With DFT (LDA), we obtain for Co₅W [Cmmm, #65] a density of states within about 0.4 eV of the Fermi level of 1.442 states/eV per atom, a spin polarisation near the Fermi level of -8.25 % and a largest spin moment on one atom of 0.602 μB.
With rev-vdW-DF2, we obtain for Mo₂VTaS₆Se₂ [Pm, #6] a density of states within about 0.4 eV of the Fermi level of 0.393 states/eV per atom, a spin polarisation near the Fermi level of -6.84 %, a largest spin moment on one atom of 0.553 μB and an energy of mixing from TaMoS3Se and VMoS3Se in the R3m structure of 1.787 meV/atom.
Calculations on TaCuGa2 [P4/mmm] with DFT (LDA) yield a density of states within about 0.4 eV of the Fermi level of 0.235 states/eV per atom.
Calculations on NiAs-type PtBi [P63/mmc] with hybrid DFT (HSE06) yield a density of states within about 0.4 eV of the Fermi level of 0.420 states/eV per atom.
With HSE12, we obtain for Mo₄C₃ [R3̄m, #166] a density of states within about 0.4 eV of the Fermi level of 0.343 states/eV per atom.
With DFT (r2SCAN), we obtain for neutral antisite Cu on the Ni sublattice (CuNi) (site 1 of 4) in Cu₂Ni₉Cr [P4/mmm, #123] (48 atoms per supercell) a density of states within about 0.4 eV of the Fermi level of 1.042 states/eV per atom, a spin polarisation near the Fermi level of -33.98 %, a net spin moment of the cell of 25.78 μB and a largest spin moment on one atom of 2.347 μB.
Calculations on Rh₇Ti [Fm3̄m, #225] with WC yield a density of states within about 0.4 eV of the Fermi level of 1.014 states/eV per atom.
Calculations on AgAuCu2Co2Sn2 [Pmmm] (2 + 2 superlattice) with DFT (r2SCAN) yield a density of states within about 0.4 eV of the Fermi level of 0.457 states/eV per atom, a spin polarisation near the Fermi level of -33.50 % and a largest spin moment on one atom of 1.775 μB.
With SOGGA, we obtain for an As-on-Se substitution (AsSe) in CeSeH [P6₃/mmc, #194] (site fraction 1/8) a density of states within about 0.4 eV of the Fermi level of 2.171 states/eV per atom, a spin polarisation near the Fermi level of 72.03 %, a net spin moment of the cell of 6.767 μB and a largest spin moment on one atom of 0.812 μB.
Calculations on MnYbSb₂ [P4/nmm, #129] (parallel (FM) spin order) with rVV10+SOC (remark: 4f moments left out) yield a density of states within about 0.4 eV of the Fermi level of 0.743 states/eV per atom, a largest spin moment on one atom of 2.987 μB and a largest orbital moment on one atom, in size of 0.052 μB. In experiments on MnYbSb2 (orthorhombic Pnma), the ordered moment is 3.17 μB (single crystal, for Mn, single-crystal neutron diffraction).
With hybrid DFT (HSE06), we obtain for Ni substituting for Nb in L12 NbRu3 [Pm-3m] (1 in 8) a density of states within about 0.4 eV of the Fermi level of 0.801 states/eV per atom.
Calculations on BiSn₄Te₅ [R3̄m, #166] with DFT (r2SCAN) yield a density of states within about 0.4 eV of the Fermi level of 0.442 states/eV per atom.
With DFT (LDA), we obtain for Co₄SiGe [Pmn2₁, #31] (at the lattice parameters of Ru₄SiGe) a density of states within about 0.4 eV of the Fermi level of 1.370 states/eV per atom, a spin polarisation near the Fermi level of -49.34 % and a largest spin moment on one atom of 1.143 μB.
Calculations on Cu₂IrMg₃ [P3̄m1, #164] with DFT (r2SCAN) yield a density of states within about 0.4 eV of the Fermi level of 0.324 states/eV per atom.
With BEEF-vdW, we obtain for NiWS4 [P2/c] a density of states within about 0.4 eV of the Fermi level of 0.614 states/eV per atom.
Calculations on neutral antisite Y on the Te sublattice (YTe) (site 1 of 2) in Y₈SiBi₃Te₄ [R3̄m, #166] (32 atoms per supercell) with MS-PBEl yield a density of states within about 0.4 eV of the Fermi level of 0.459 states/eV per atom.